First-principles data

Calculations on scheelite zirconium orthogermanate (ZrGeO4) with a learned potential, quasi-harmonic to first order, at constant pressure, without any electrons' part, on a structure that the potential relaxed and DFT didn't yield a Cp at 300 K (MLIP) of 105.6 J/(mol K).

With r²SCAN, we obtain for LaSc2Zr in Pmmm a formation energy relative to the convex hull of 110 meV per atom, a cohesive energy (E_coh) of 4.31 eV per atom, a D(EF) of 1.05 per eV per atom, a γ_band of 9.92 mJ/(mol K²) and a density ρ of 4.92 g cm⁻³.

Calculations on Sc4Zr3O12 in P-1 with r²SCAN yield a constant-volume heat capacity (Cv, 50 K) of 36 J/(mol K), a constant-volume heat capacity (Cv, 100 K) of 125 J/(mol K), a constant-volume heat capacity (Cv, 200 K) of 279 J/(mol K), a constant-volume heat capacity (Cv, 298 K) of 359 J/(mol K), a constant-volume heat capacity (Cv, 600 K) of 439 J/(mol K) and a constant-volume heat capacity (Cv, 1000 K) of 462 J/(mol K).

With r2SCAN+rVV10, we obtain for RbRhAs in P4/nmm, no. 129 a formation energy relative to the convex hull of 0.0 meV per atom, a cohesive energy (E_coh) of 3.82 eV per atom, a D(EF) of 0.55 per eV per atom, a γ_band of 3.87 mJ/(mol K²) and a density ρ of 4.85 g cm⁻³.

With r2SCAN+U, we obtain for lanthanum chromate(V) (LaCrO4) in I4₁/amd, no. 141 a phonon entropy Sph(50 K) of 10.2 J/(mol K), a phonon entropy Sph(100 K) of 38.4 J/(mol K), a phonon entropy Sph(200 K) of 91.8 J/(mol K), a phonon entropy Sph(298 K) of 133.8 J/(mol K), a phonon entropy Sph(600 K) of 222.6 J/(mol K) and a phonon entropy Sph(1000 K) of 295.2 J/(mol K).

With r²SCAN, we obtain for PdCu₆Zn₂ in Immm, no. 71 a formation energy relative to the convex hull of 77 meV per atom, a cohesive energy (E_coh) of 3.47 eV per atom, a D(EF) of 0.31 per eV per atom, a γ_band of 6.57 mJ/(mol K²) and a density ρ of 9.27 g cm⁻³.

With r2SCAN+rVV10, we obtain for Sr₃In₂P₄ in Pnnm, no. 58 a phonon entropy Sph(50 K) of 36.0 J/(mol K), a phonon entropy Sph(100 K) of 108.0 J/(mol K), a phonon entropy Sph(200 K) of 225.9 J/(mol K), a phonon entropy Sph(298 K) of 306.9 J/(mol K), a phonon entropy Sph(600 K) of 458.1 J/(mol K) and a phonon entropy Sph(1000 K) of 572.4 J/(mol K).

Calculations on YSc₂NiCu₂Al₃ in Amm2, no. 38 with r²SCAN yield a formation energy relative to the convex hull of 18 meV per atom, a cohesive energy (E_coh) of 4.46 eV per atom, a D(EF) of 0.70 per eV per atom, a γ_band of 14.94 mJ/(mol K²) and a density ρ of 4.79 g cm⁻³.

Calculations on Zr₅Co₂Bi₂ in Cmce, no. 64 with r²SCAN yield a formation energy relative to the convex hull of 71 meV per atom, a cohesive energy (E_coh) of 5.05 eV per atom, a D(EF) of 0.72 per eV per atom, a γ_band of 15.21 mJ/(mol K²), a density ρ of 8.41 g cm⁻³ and a formation energy with SOC of -0.323 eV per atom.

Calculations on MoTe2 in P21/m with PBEsol+DMFT yield an electronic specific heat coefficient Cel/T of 2.529 mJ/(mol K²).

Calculations on MgSnO₂F₂ in Pca2₁, no. 29 with r2SCAN, harmonic yield a r2SCAN vibrational entropy at 298 K of 110.4 J/(mol K), a maximum Γ-point phonon frequency ω_max (r²SCAN, no non-analytic term correction) of 757 cm⁻¹, a phonon ω_min (r2SCAN, negative if imaginary, else 0) of 0 cm⁻¹, a softest optical mode frequency at the Γ point (r2SCAN, negative for an unstable mode) of 127 cm⁻¹, a mode-averaged phonon frequency ω_avg from the r2SCAN meta-GGA of 349 cm⁻¹ and a r2SCAN ZPE of 65.0 meV per atom.

With a learned potential, harmonic, at constant volume, without any electrons' part, on a structure that the potential relaxed and DFT didn't, we obtain for KVWO₆ in Cc, no. 9 a harmonic heat capacity at 298 K by a learned potential of 167.4 J/(mol K).

Calculations on MgCd₂STe₂ in I-4m2, no. 119 with PET-OMAD-S (machine-learned potential) yield a softest optical mode frequency at q = 0 (negative if unstable) of 35.54 cm⁻¹, a mean linear expansion coefficient α at 300 K of 3.309 10⁻⁶/K, a Grüneisen parameter at 300 K of 0.333, an isobaric heat capacity at 300 K of 142.56 J/(mol K) and a third-law entropy at 298.15 K of 249.24 J/(mol K).

Calculations on Sc2GaN3 in P21/m with GGA-PBEsol yield a softest optical mode frequency at q = 0 (negative if unstable) of 97.46 cm⁻¹, a mean linear expansion coefficient α at 300 K of 9.960 10⁻⁶/K, a Grüneisen parameter at 300 K of 2.095, an isobaric heat capacity at 300 K of 118.38 J/(mol K) and a third-law entropy at 298.15 K of 108.00 J/(mol K).

With r2SCAN+rVV10, we obtain for a-Ge₅₀Se₂₀Te₃₀ (remark: a learned potential made the glass) a lattice vibrational entropy at 300 K of 5.20 k_B per atom and a vibrational zero-point energy of 23.1 meV per atom.

With PET-MAD, harmonic, on a structure that the potential relaxed and DFT didn't, we obtain for MgPdBi₂ in P-3m1, no. 164 an upper edge divided by lower edge of the lowest-frequency gap in the phonon spectrum computed with a machine-learning force field (1 without a gap) of 1.4, a zero-point vibrational energy (ZPVE) from a machine-learning interatomic potential of 20.0 meV per atom and a harmonic lattice entropy at 298 K from ML force field phonons of 182.8 J/(mol K).

With r²SCAN, we obtain for WNiP in P-62m, no. 189 a formation energy relative to the convex hull of 52 meV per atom, a cohesive energy (E_coh) of 5.69 eV per atom, a D(EF) of 0.80 per eV per atom, a γ_band of 5.64 mJ/(mol K²), a density ρ of 12.45 g cm⁻³ and a formation energy with SOC of -0.335 eV per atom.

Calculations on TaPd in P4/mmm, no. 123 with PBEsol+DMFT yield an electronic specific heat coefficient Cel/T of 3.524 mJ/(mol K²).

With r2SCAN+rVV10, we obtain for InAsS in P2₁/m, no. 11 a phonon entropy Sph(50 K) of 15.6 J/(mol K), a phonon entropy Sph(100 K) of 41.7 J/(mol K), a phonon entropy Sph(200 K) of 82.5 J/(mol K), a phonon entropy Sph(298 K) of 110.1 J/(mol K), a phonon entropy Sph(600 K) of 160.8 J/(mol K) and a phonon entropy Sph(1000 K) of 198.6 J/(mol K).

With r²SCAN, we obtain for Ti3FeIr2GaAl2 in Amm2 a formation energy relative to the convex hull of 75 meV per atom, a cohesive energy (E_coh) of 5.50 eV per atom, a D(EF) of 0.30 per eV per atom, a γ_band of 6.48 mJ/(mol K²), a density ρ of 8.85 g cm⁻³ and a formation energy with SOC of -0.720 eV per atom.

With r²SCAN, we obtain for GdCoOsSi₂ in I-4m2, no. 119 a formation energy relative to the convex hull of 0.0 meV per atom, a cohesive energy (E_coh) of 5.99 eV per atom, a D(EF) of 0.37 per eV per atom, a γ_band of 4.35 mJ/(mol K²), a density ρ of 9.69 g cm⁻³ and a formation energy with SOC of -0.740 eV per atom.

With r2SCAN+rVV10, we obtain for K₃Pa₂NpSe₆ in C2/m, no. 12 a formation energy relative to the convex hull of 23 meV per atom, a cohesive energy (E_coh) of 4.77 eV per atom, a D(EF) of 0.36 per eV per atom, a γ_band of 10.3 mJ/(mol K²), a density ρ of 6.10 g cm⁻³ and a formation energy with SOC of -1.617 eV per atom.

With r²SCAN, we obtain for MgNi2Sn in Fm-3m a formation energy relative to the convex hull of 14 meV per atom, a cohesive energy (E_coh) of 3.80 eV per atom, a D(EF) of 0.48 per eV per atom, a γ_band of 4.52 mJ/(mol K²), a density ρ of 7.58 g cm⁻³ and a formation energy with SOC of -0.231 eV per atom.

With r²SCAN, we obtain for CaNiRhGe₂ in I-4m2, no. 119 a formation energy relative to the convex hull of 39 meV per atom, a cohesive energy (E_coh) of 4.66 eV per atom, a D(EF) of 0.55 per eV per atom, a γ_band of 6.45 mJ/(mol K²) and a density ρ of 6.73 g cm⁻³.

With PBEsol+DMFT, we obtain for LaNiO₃ in C2/c, no. 15 an electronic specific heat coefficient Cel/T of 9.505 mJ/(mol K²). Experiment gives LaNiO3 (R-3c) a Sommerfeld coefficient of 11.7 mJ/(mol K²) (on a single crystal).

With PBEsol+DMFT, we obtain for NiB₄ in R-3m, no. 166 (+1% biaxial strain parallel to (0001)) an electronic specific heat coefficient Cel/T of 2.005 mJ/(mol K²).

Calculations on K₃Tl₂PtO₆ in C2/m, no. 12 with r²SCAN yield a formation energy relative to the convex hull of 70 meV per atom, a cohesive energy (E_coh) of 3.55 eV per atom, a D(EF) of 0.31 per eV per atom, a γ_band of 8.9 mJ/(mol K²), a density ρ of 7.33 g cm⁻³ and a formation energy with SOC of -1.088 eV per atom.

With r2SCAN+rVV10, we obtain for europium triiodide (EuI3) in Cmcm, no. 63 a formation energy relative to the convex hull of 27 meV per atom, a cohesive energy (E_coh) of 3.10 eV per atom, a D(EF) of 1.14 per eV per atom, a γ_band of 10.72 mJ/(mol K²), a density ρ of 5.85 g cm⁻³ and a formation energy with SOC of -1.423 eV per atom.

With PBEsol+DMFT, we obtain for Sr2PdAgN in P4/mmm an electronic specific heat coefficient Cel/T of 2.940 mJ/(mol K²).

With r²SCAN, we obtain for Ta3Ir4Ga in Pmmm a formation energy relative to the convex hull of 70 meV per atom, a cohesive energy (E_coh) of 7.49 eV per atom, a D(EF) of 0.60 per eV per atom, a γ_band of 11.28 mJ/(mol K²), a density ρ of 18.54 g cm⁻³ and a formation energy with SOC of -0.592 eV per atom.

With PBEsol+DMFT, we obtain for Ir₂Ni in Cmmm, no. 65 an electronic specific heat coefficient Cel/T of 17.856 mJ/(mol K²).

Calculations on RuRh6Ga in P4/mmm with r²SCAN yield a formation energy relative to the convex hull of 9 meV per atom, a cohesive energy (E_coh) of 5.40 eV per atom, a D(EF) of 0.72 per eV per atom, a γ_band of 13.52 mJ/(mol K²) and a density ρ of 11.93 g cm⁻³.